First-principles data

* AsPSSn in No. 31: r2SCAN+rVV10 highest hole effective mass in any crystal direction 1.75 m₀, energy separation to the next band at the valence band maximum 0.59 eV, smallest splitting between the lowest and next conduction bands near the conduction band minimum 0.48 eV, minimum VB1–VB2 splitting over states near the VBM 0.21 eV, minimum in-plane m_e* 0.25 m₀, intralayer anisotropy factor of m_e* (largest/smallest) 1.5
* CoO₃Pt₂ in No. 5: r2SCAN+U E_f -0.81 eV/atom
* F₂InO₄Re in No. 2: r2SCAN+rVV10 ρ_calc 5.57 g/cm^3, ΔE vs. competing phases 33 meV/atom, cohesive energy 5.03 eV/atom
* AgCu₂Ru in No. 156: SevenNet-0 (machine-learned potential) V/N 14.0 Å^3/atom
* Ge₄La₄Pt₃ in No. 8: r2SCAN ρ_calc 8.75 g/cm^3, cohesive energy 5.48 eV/atom, DOS at the Fermi level 0.531 per eV per atom
* CsCl-type CaTl in No. 221: LDA density of states N(E) averaged over approximately E_F ± 0.2 eV 0.473 states/eV per atom, average v_F 9.014 10⁵ m/s, Voigt–Reuss–Hill shear modulus 21.93 GPa, aggregate Young's modulus Y (VRH) 56.24 GPa, c11 56.58 GPa, c12 36.26 GPa
* H₈LaOs in No. 119: PBEsol ρ_calc 7.54 g/cm^3, DOS at the Fermi level 0.09 per eV per atom
* rock-salt calcium monosulfide in No. 225, under biaxial strain of +0.8% in the (111) plane: LDA V/N 21.9 Å^3/atom [observed: unstrained CaS (Fm-3m): volume = 23.03 Å³/atom (diffraction)]
* As₂BNi₃Pd₃ in No. 189: r2SCAN ρ_calc 9.64 g/cm^3, cohesive energy 4.52 eV/atom, DOS at the Fermi level 0.29 per eV per atom
* Nb₂O₈Sr₃ in No. 166: r2SCAN ρ_calc 4.70 g/cm^3, ΔE vs. competing phases 62 meV/atom, cohesive energy 6.29 eV/atom
* tripotassium phosphide in No. 194: PBE V/N 35.7 Å^3/atom
* BaGe₆Sr in No. 187: r2SCAN solar absorption efficiency of a flat surface 45 %, plasmonic quality factor −ε_1/ε_2 at 800 nm 0.45, 800 nm reflectivity 51 %, daylight transmittance at a film thickness of 10 nm 40 %
* Bi₄Gd₃Ni₃ in No. 220: PBE ρ_calc 10.55 g/cm^3, ΔE vs. competing phases 33 meV/atom, cohesive energy 4.12 eV/atom, DOS at the Fermi level 0.84 per eV per atom
* IrLi₂Pt in No. 187: r2SCAN lowest plasma frequency ω_p along any direction 0.86 eV, largest plasma energy ħω_p along any direction 8.47 eV, rms Fermi velocity 7.14 10⁵ m/s, worst-axis ρλ product 251.4 10⁻¹⁶ Ω m²
* CN₂NbZr₂ in No. 107: MACE-MPA-0 (machine-learned potential) Voigt–Reuss–Hill shear modulus 134.7 GPa, aggregate Young's modulus Y (VRH) 345.3 GPa, c11 449.5 GPa, c12 216.4 GPa, c13 131.9 GPa, c33 515.3 GPa
* BaIr₂P₂ in No. 139: PBEsol with the coupling to phonons γ 9.60 mJ/(mol K²)
* B1 rubidium iodide, P = 2 GPa: PBEsol conduction-band effective mass 0.30 m₀ [observed: RbI (Fm-3m) at ambient pressure: electron mass = 0.72 m_e (polaron mass, low temperature, cyclotron resonance)]
* K₅Na₃S₄ in No. 215: PET-OMAD-S (machine-learned potential) transverse elastic wave velocity in the polycrystal 2.166 km s⁻¹, θ_D from the mean sound velocity 234.2 K
* half-Heusler BiNiTb: r2SCAN (remark: 4f moments left out) net spin moment 0.00 μ_B/atom
* Ge₂IrNi(100) surface in No. 31, 7.3 Å thick: PBE average nearest-neighbor distance ⟨d_NN⟩ 2.401 Å, film thickness (nucleus to nucleus) 5.597 Å, minimum interatomic distance 2.357 Å
* AlF₃H₃K₂Li in No. 160: the Wannier-Mott model (on r2SCAN's masses and permittivity) exciton binding energy E_b (Wannier–Mott model) 0.860 eV, effective Bohr radius of the Mott-Wannier exciton 3.3 Å
* Cs₂Cu₃Se₃ in No. 8: r2SCAN+rVV10, from the optical spectrum free-carrier plasma energy 2.11 eV
* B₄FeNiTa₄ in No. 128: r2SCAN maximum atomic magnetic moment μ_max 2.12 μB, μ_0M 0.00 T, unsigned degree of spin polarisation at E_F 0.0 %, E(lowest non-FM order) − E(FM) -54.1 meV per magnetic atom
* Mn2Ni2SiSb in I-42d: r2SCAN net spin moment 1.21 μ_B/atom